r²SCAN+U predicts that HoCrO4 [I4122] has a number of electrons in occupied 5d states per Ho atom of 1.1, an occupied Ho 5d band center relative to the valence band maximum of -4.69 eV, a number of electrons in occupied 3d states per Cr atom of 3.9, an occupied Cr 3d band center relative to the valence band maximum of -4.98 eV, a number of electrons in occupied 2p states per O atom of 4.8 and an occupied O 2p band center relative to the valence band maximum of -4.09 eV. HSE06 hybrid DFT gives NiAs-type BaO [P63/mmc] (-2% biaxial strain in the (11-20) plane) (remark: without LO-TO splitting) an ω_max(Γ) of 449 cm-1. As measured, unstrained BaO (Fm-3m) has a highest zone-centre phonon of 146 cm⁻¹ (infrared TO mode). r2SCAN meta-GGA gives Mg3TeO6 [R-3] a ρ of 4.47 g/cm^3, a formation energy with respect to competing phases of -49 meV/atom and a cohesive energy of the solid of 4.78 eV/atom. Experimentally, it has a density of 4.47 g/cm³ (rhombohedral Mg3TeO6 type, X-ray density). PET-OMat-S (machine-learned potential) gives Nb5Au2 [I4/mmm] a volume of 18 Å^3/atom. HSEsol gives ZrMoNiSi3 [Amm2] (remark: without LO-TO splitting) an ω_max(Γ) of 399 cm-1. r2SCAN meta-GGA predicts that ZrCu4Ag [F-43m] has a number of electrons in occupied 4d states per Zr atom of 3.3, an occupied Zr 4d band centre relative to E_F of -2.68 eV, a number of electrons in occupied 3d states per Cu atom of 9.7, an occupied Cu 3d band centre relative to E_F of -3.26 eV, a number of electrons in occupied 4d states per Ag atom of 9.7 and an occupied Ag 4d band centre relative to E_F of -5.36 eV. r²SCAN+rVV10 with HSE06 band edges gives interstitial Te in HgTe [P3221] a zero-phonon transition energy for hole capture by the q = +1 defect of 0.62 eV and a Franck-Condon shift d_FC for capture of a hole by a center of charge +1 of 0.54 eV. r²SCAN+rVV10 predicts that non-crystalline TaTiGeNbOx (Ta:Ti:Ge:Nb = 50:22:20:8) (remark: a learned potential made the glass) has a vibrational specific heat (harmonic, T = 100 K) of 0.158 J g⁻¹ K⁻¹, a vibrational specific heat (harmonic, T = 150 K) of 0.234 J g⁻¹ K⁻¹, a vibrational specific heat (harmonic, T = 200 K) of 0.293 J g⁻¹ K⁻¹, a vibrational specific heat (harmonic, T = 250 K) of 0.339 J g⁻¹ K⁻¹, a vibrational specific heat (harmonic, T = 300 K) of 0.373 J g⁻¹ K⁻¹ and a vibrational specific heat (harmonic, T = 400 K) of 0.420 J g⁻¹ K⁻¹. r2SCAN meta-GGA gives Nb12MnIr3 [Fm-3] a volume of 17 Å^3/atom. r²SCAN+rVV10 predicts that the interface between In(101) and Sr-terminated cubic perovskite-structured SrMoO3(001) has a separation work of 0.83 J/m^2, an effective work of adhesion min(W_sep, 2γ_metal) of 0.83 J/m^2 and a contact angle θ of 53 degrees. r²SCAN + SOC gives electrons as charge carriers in antifluorite Mg2Si (remark: The undoped crystal's own electrons and holes change the coefficient by 10 μV/K or more up to 10¹⁹ per cm³ at 600 K and up to 10¹⁹ at 900 K, and the second set's often at heavier doping and lower temperature too. Those values hang on the gap, and on giving electrons and holes the same relaxation time. r2SCAN usually makes a gap too narrow. HSE06 gives these bands a gap of 0.55 eV) a S (600 K, doping 1e+18 cm⁻³) of -211 uV/K, a S (600 K, doping 1e+19 cm⁻³) of -336 uV/K, a S (600 K, doping 1e+20 cm⁻³) of -176 uV/K and a S (600 K, doping 1e+21 cm⁻³) of -80 uV/K. LC-ωPBE predicts that γ-CsPbI3 [Pnma] (geometry: r2SCAN-rVV10) has a computed minimum direct energy gap of 6.35 eV. r2SCAN meta-GGA predicts that Mg2AgAu2 [C2/m] has an interband contribution to ε_2 at 3 eV of 7.1 and an interband contribution to ε_2 at 5 eV of 3.4. r2SCAN meta-GGA predicts that RuAuZn [P4/nmm] has a reflectance trough wavelength of 560 nm and a minimum reflectance of the dip of 62 %. r²SCAN+U gives KCrCl2F [P4/mmm] a real relative permittivity (n² − k²) at 633 nm of 4.1 and an imaginary part of the relative permittivity at 633 nm of 1.6. HSE06 hybrid DFT predicts that a Rh2PtIn(100) slab [I4/mmm] (8.0 Å thick) (remark: doubtful: it includes the strain energy of another functional's geometry) has a surface energy σ of 1.7 J/m^2. r²SCAN+rVV10 shifted to the HSE06 gap predicts that In2Se3 [Cc] has a computed onset–gap separation (E_onset − E_gap) of 0.15 eV, a lowest photon energy with direct absorption coefficient α_dir ≥ 10 μm⁻¹ of 2.70 eV, a direct contribution to the absorption coefficient at 589 nm of 3.9 per μm and a maximum theoretical PV efficiency for a 0.5-micrometer-thick absorber (direct absorption only) of 27.4 %. r²SCAN+rVV10 predicts that Sc incorporated on the Mo sublattice in hexagonal MoTe2 (1/8 substitution) (remark: doubtful: the moment doesn't fit the electron count, so bands are partly filled on this k-mesh) has a computed energy gap between occupied and unoccupied states of 0.000 eV. r2SCAN meta-GGA gives YAuZn4 [P-6m2] a shear modulus of 48 GPa and a modulus of elasticity of 124 GPa. r2SCAN meta-GGA gives Cr3FeCo4 [I4/mmm] a Co–Co nearest-neighbor distance of 2.48 Å, a shortest Cr–Fe bond length of 2.48 Å and a Cr–Cr nearest-neighbor distance of 2.49 Å. GGA-PBEsol gives LiNbO3-type LiTaO3 (ε_biax = +1.6% in the (10-10) plane) a lowest Γ-point phonon frequency excluding acoustic modes (imaginary reported as negative) of 135.5 cm-1, an average high-frequency dielectric constant of 5.053 and a long-wavelength index of refraction (isotropic average) of 2.248. Measurements on unstrained LiTaO3 (R3c) find an electronic permittivity of 4.53 (single crystal, along c, 300 K, infrared reflectivity fit) and a refractive index of 2.176 (single crystal, n0). r2SCAN meta-GGA predicts that ScZr3N4 [Pm-3m] has an electron–phonon coupling constant λ of 0.60, a Σλ_ν/λ for the three lowest phonon branches (ν = 1–3) of 17 %, a superconducting transition temperature of 5.6 K, an anisotropic superconducting transition temperature of 6.3 K, a McMillan superconducting critical temperature of 6.3 K and a critical temperature T_c estimated with the Allen–Dynes equation of 6.5 K. r2SCAN meta-GGA gives CrNi14Ga [P4/mmm] an average Cr Bader charge of 0.83 e, an average Ni Bader charge of -0.09 e and an average Ga Bader charge of 0.45 e. r2SCAN meta-GGA predicts that SrMgCuGe2 [I-4m2] has a plasma energy ħω_p of 4.31 eV, an rms Fermi velocity ⟨v_F²⟩^(1/2) of 7.97 ×10⁵ m/s, a ρ_0λ product of 21.5 ×10⁻¹⁶ Ω m², a ħω_p,min of 3.82 eV, a largest principal value of ω_p of 4.54 eV and a ρλ along the most favorable axis of 20.0 ×10⁻¹⁶ Ω m². r2SCAN meta-GGA gives EuAgIn [Imm2] a DOS at the Fermi level of 0.72 per eV per atom. r2SCAN meta-GGA gives AgIr5S8 [F-43m] a reflectivity for light of wavelength 450 nm of 38 %, a reflectivity for light of wavelength 550 nm of 36 %, a reflectivity for light of wavelength 633 nm of 36 % and a reflectivity for light of wavelength 650 nm of 36 %. r²SCAN+rVV10 gives Sr4GaP4 [P42/nmc] a DOS at the Fermi level of 0.57 per eV per atom. r2SCAN meta-GGA gives SrAu2Sb [Cmcm] a Fermi-level DOS projected onto Sr 4d orbitals (per eV per Sr atom) of 0.40, a Fermi-level DOS projected onto Au 5d orbitals (per eV per Au atom) of 0.14, a Fermi-level DOS projected onto Sb 5s orbitals (per eV per Sb atom) of 0.023 and a Fermi-level DOS projected onto Sb 5p orbitals (per eV per Sb atom) of 0.76. r2SCAN meta-GGA predicts that Pt7InB2 [C222] has a reflectivity for light of wavelength 450 nm of 51 %, a reflectivity for light of wavelength 550 nm of 56 %, a reflectivity for light of wavelength 633 nm of 56 % and a reflectivity for light of wavelength 650 nm of 57 %. Stillinger-Weber (force field) gives CdHgZn2S4 [Amm2] a lowest Γ-point phonon frequency excluding acoustic modes (imaginary reported as negative) of 63.59 cm-1. r²SCAN+rVV10 predicts that C2HO2Br3 [C2/c] has a number of electrons in occupied 4p states per Br atom of 4.9 and an occupied Br 4p band center relative to the valence band maximum of -1.48 eV. r2SCAN meta-GGA gives Hf2N [Pnnm] a bulk modulus B_0 of 200 GPa.